Co<sub>2</sub>F<sub>8</sub>MgSr(10-1) (space group #10), F-terminated, with F and 2 F beneath by r2SCAN+U => surface energy γ 0.40 J/m²
Mg<sub>4</sub>ScZn<sub>5</sub> (space group #123) by r2SCAN => mean Bader atomic volume of scandium 12.5 Å^3, mean Bader atomic volume of magnesium 6.4 Å^3, mean Bader atomic volume of zinc 27.4 Å^3
GeO<sub>6</sub>SiSn (space group #149) by r2SCAN => principal component of the electric field gradient at the tin site -3.20 ×10²¹ V/m², electric field gradient asymmetry η at the tin nucleus 0.00, principal component of the electric field gradient at the germanium site 2.10 ×10²¹ V/m², electric field gradient asymmetry η at the germanium nucleus 0.00, Ge quadrupolar coupling magnitude 9.97 MHz, highest pure quadrupole resonance frequency of germanium 1.66 MHz
CaNiO<sub>7</sub>P<sub>2</sub> (space group #2) by r2SCAN+U => net magnetization 0.00 Bohr magnetons per atom
AuHf<sub>6</sub>In (space group #200) by r2SCAN => ratio of absorption cross-section to particle volume for a small sphere suspended in water at wavelengths of 400 to 700 nm 17 μm²/μm³, ratio of absorption cross-section to particle volume for a small sphere suspended in water at wavelengths of 700 to 1350 nm 3.4 μm²/μm³
GeSn (space group #216) by PBEsol => mean density of states in a window of roughly ±0.4 eV centred on E<sub>F</sub> 0.071 states/eV per atom, ω<sub>max</sub>(Γ) of the simulation cell 227.3 1/cm
OSb<sub>2</sub>SrTi<sub>2</sub> (space group #123) by r2SCAN => DOS(E<sub>F</sub>) 0.10 per eV per atom
anti-K2NiF4-type Bi<sub>2</sub>Ca<sub>4</sub>O by HSE06 + SOC => Seebeck coefficient at zero doping and T = 900 K 28 uV/K
Fe3OF5 (space group Pmn21) by r2SCAN+U shifted to the HSE06 gap => refractive index along the a axis at 589 nm 1.97, refractive index for 589 nm light polarised parallel to the b-axis 1.75, n<sub>c</sub>(589 nm) 1.76
As<sub>2</sub>La<sub>4</sub>O (space group #139) by r2SCAN+rVV10 => modulus of rigidity 30 GPa, modulus of elasticity in tension 81 GPa
B27-BTi by r2SCAN+SOC => volume per atom 10.6 Å³/atom; vs observed: volume 10.67 Å³/atom (diffraction)
Bi<sub>3</sub>Sn<sub>4</sub> (space group #166) by r2SCAN+rVV10 => Bi 6p electron count per atom (filled states) 3.2, centre of gravity of the occupied Bi 6p states with respect to the Fermi energy -2.79 eV
AsCs<sub>3</sub> (space group #185) by r2SCANh => theoretical electronic band gap 0.68 eV
Y2ScN3 (space group Cmc21), neutral Y vacancy, 36-atom cell by HSE06 => theoretical largest energy gap near the Fermi level 2.070 eV, theoretical E<sub>LUMO</sub> − E<sub>HOMO</sub> 0.000 eV
La<sub>2</sub>Ru (space group #12) by r2SCAN+rVV10 => volume per atom 30.1 Å³/atom
LaSeSrTe (space group #160), neutral tellurium vacancy defect (VTe), 28-atom supercell, elemental reference states by HSE06 (remark: doubtful: it includes the strain energy of another functional's geometry) => E<sub>f</sub> 4.29 eV
Ag<sub>2</sub>GaS<sub>4</sub>Sr (space group #121) by r2SCAN => enthalpy of formation -0.95 eV atom⁻¹
Mo<sub>2</sub>Pb<sub>2</sub>Se<sub>10</sub>V (space group #164) by PBEsol+DMFT => largest long-lived d-shell local moment in the paramagnetic state 1.286 μB, maximum equal-time d-shell moment 2.157 μB, quasiparticle mass enhancement 1.554
Fm-3m TiN(100)/Cmc2<sub>1</sub> Cs<sub>2</sub>S<sub>3</sub>(110) stack by r2SCAN+rVV10 (remark: this method failed a lab check: work of separation) => ideal work of separation (W<sub>sep</sub>) 0.406 J/m²
Al<sub>3</sub>Au<sub>2</sub>PtZr<sub>3</sub> (space group #189) by r2SCAN => free-carrier plasma frequency 2.48 eV, v<sub>F</sub>,rms 3.71 ×10⁵ m/s, ρ<sub>0</sub> × λ 30.6 ×10⁻¹⁶ Ω m², minimum plasma frequency 2.04 eV, largest intraband plasma frequency 3.17 eV, resistivity scaling figure of merit ρλ for the best axis 19.4 ×10⁻¹⁶ Ω m²
Ag<sub>2</sub>AsCs<sub>4</sub>P (space group #38) by r2SCAN+rVV10 shifted to the HSE06 gap => static refractive index n(0) 2.57, clamped-ion dielectric permittivity ε(∞) 6.63, n at 589 nm 3.17, optical birefringence (λ → ∞) 0.320, birefringence value (Δn) at λ = 589 nm 0.853, direct-transition absorption onset at α = 1 × 10⁴ cm⁻¹ 1.85 eV
AsB<sub>4</sub>P<sub>2</sub>Sb (space group #156) by r2SCAN => enthalpy of formation -0.06 eV atom⁻¹
MgRu<sub>2</sub>Zr<sub>3</sub> (space group #123) by r2SCAN => interband ε<sub>2</sub> at 3 eV 14, interband ε<sub>2</sub> at 5 eV 11
In5Sn (space group R32), (10-10) surface, 9.9 Å film by PBEsol => surface energy γ 0.41 J/m²
Be<sub>3</sub>Ta<sub>2</sub> (space group #63) by r2SCAN => net magnetization 0.00 Bohr magnetons per atom
Cd<sub>3</sub>Te<sub>4</sub>Zn (space group #121) by r2SCAN+rVV10 => LTC in the direction of easiest heat flow at 300 K from the phonon Boltzmann equation at the r2SCAN level 4.40 W/m-K
LaNa<sub>3</sub>Pu<sub>2</sub>Se<sub>6</sub> (space group #12) by HSE06 => theoretical E<sub>g</sub> (direct) 2.23 eV
Al<sub>2</sub>O<sub>5</sub>Sn (space group #58) by HSE06 => enthalpy of formation -2.40 eV atom⁻¹
Ga<sub>2</sub>GeMgN<sub>4</sub> (space group #121), gallium vacancy defect (VGa), at the defect's most favorable μ limit by r2SCAN with HSE06 band edges => E<sub>form</sub> at the VBM (q = +2) 5.50 eV, E<sub>form</sub> at the VBM (q = +1) 6.59 eV, E<sub>form</sub> at the VBM (q = -2) 10.98 eV, E<sub>form</sub> at the VBM (q = -3) 13.74 eV
Zr6GeSi (space group Amm2) by r2SCAN => enthalpy of formation -0.55 eV atom⁻¹
argyrodite-type Ag<sub>7</sub>S<sub>6</sub>Ta (space group #7), chlorine dopant on a sulfur site (ClS), at (0.94, 0.25, 0.36), Wyckoff 2a by r2SCAN with HSE06 band edges => (1+/0) CTL above the VBM 1.67 eV, (1+/0) CTL below the CBM 0.02 eV
CsO<sub>8</sub>Pd<sub>2</sub>Rh<sub>2</sub>(130) (space group #84) by r2SCAN => workfunction 5.80 eV